## Cu2Mn3O8 (C2/m)
PBEsol+DMFT at 600 K results
magnetic ions' share of the states at the poorer edge of the gap by DMFT, taken as 0 if there is no gap or a wide band sets it: 40 %
mean lasting moment of the Mn atoms by DMFT: 2.92 μB

## Ga2Ir (Pnma)
r²SCAN results
resistivity times mean free path along worst axis: 39.1 ×10⁻¹⁶ Ω m²

## Co6Mn5Ti (Immm)
r²SCAN results
states at the Fermi level per eV per atom of its element (Ti 3d): 0.14
states at the Fermi level per eV per atom of its element (Mn 3d): 0.58
states at the Fermi level per eV per atom of its element (Co 3d): 0.51

## C10H14N2O2S (P-1)
r2SCAN+rVV10 results
distance to the next valence band: 0.12 eV

## TaLaO4 (C2/c), at 300 K
r²SCAN results
lattice thermal conductivity: 3.7 W/(m K)
isotopically pure lattice thermal conductivity: 3.7 W/(m K)
lattice thermal conductivity in 100 nm grains: 2.9 W/(m K)
lattice thermal diffusivity: 1.6 mm²/s
isochoric heat capacity: 2.34 MJ/(m³ K)
heat capacity weighted anharmonic linewidth percent of frequency: 2.9

## InSbTe3 (P21/m), n-type carriers
r2SCAN + SOC results
remark: The undoped crystal's own electrons and holes change the coefficient by 10 μV/K or more up to 10²⁰ per cm³ at 300 K, up to 10²⁰ at 600 K and up to 10²⁰ at 900 K, and the second set's often at heavier doping and lower temperature too. Those values hang on the overlap, and on giving electrons and holes the same relaxation time. r2SCAN can close a real gap. HSE06 gives these bands no gap
Seebeck coefficient at 900 K (doping 1e+18 per cm³): -50 μV/K
Seebeck coefficient at 900 K (doping 1e+19 per cm³): -52 μV/K
Seebeck coefficient at 900 K (doping 1e+20 per cm³): -70 μV/K
Seebeck coefficient at 900 K (doping 1e+21 per cm³): -75 μV/K

## alpha-quartz SiO2, at 4 GPa
r²SCAN results
lowest optical phonon at the zone centre (negative if imaginary): 145.6 cm⁻¹
mean lattice thermal conductivity at 300 K: 12.00 W/(m K)
lattice thermal conductivity across the c axis at 300 K: 8.475 W/(m K)
lattice thermal conductivity along the c axis at 300 K: 19.04 W/(m K)
mean lattice thermal conductivity at 300 K with a single isotope of each element: 12.04 W/(m K)
measured: SiO2 (P3121) at ambient pressure: thermal conductivity 10.4 W/(m K) (single crystal, along c, 300 K, TPRC recommended value from compiled measurements); SiO2 (quartz, P3121) at ambient pressure: thermal conductivity 7.7 W/(m K); SiO2 (α-quartz, P3121) at ambient pressure: thermal conductivity 6.69 W/(m K) (single crystal, in the basal plane)

## glassy Ge0.13Te0.08Se0.53S0.26
r2SCAN+rVV10 results
remark: a learned potential made the glass
harmonic heat capacity (500 K): 0.348 J/(g K)
harmonic heat capacity (600 K): 0.350 J/(g K)

## InScPb2Br8 (P2/m)
r2SCAN+rVV10 results
electrons per atom (filled shells, Pb 6s): 2.0
band centre from the valence band top (filled shells, Pb 6s): -7.76 eV
electrons per atom (filled shells, Pb 6p): 1.3
electrons per atom (filled shells, Sc 3d): 1.5
electrons per atom (filled shells, In 5s): 1.9
band centre from the valence band top (filled shells, In 5s): -2.44 eV

## bismuthinite (Bi2S3) (Pnma), interstitial Cl
the study of a defect in DD-RSH-CAM (with r2SCAN+rVV10's lattice and size correction) results
defect's donor level by DD-RSH-CAM, below the conduction-band bottom: 0.50 eV
defect's acceptor level by DD-RSH-CAM, above the valence-band top: 1.52 eV
defect's deepest level by DD-RSH-CAM, from the nearer band edge: 0.91 eV

## Ga2PdLa (Cmmm)
r²SCAN results
nearest neighbours (Pd–Ga): 2.51 Å
nearest neighbours (La–Pd): 3.29 Å

## CrPbNaF6 (P-31c)
HSE06 results
sizes of the largest moments within atomic spheres (Cr): 2.44 μB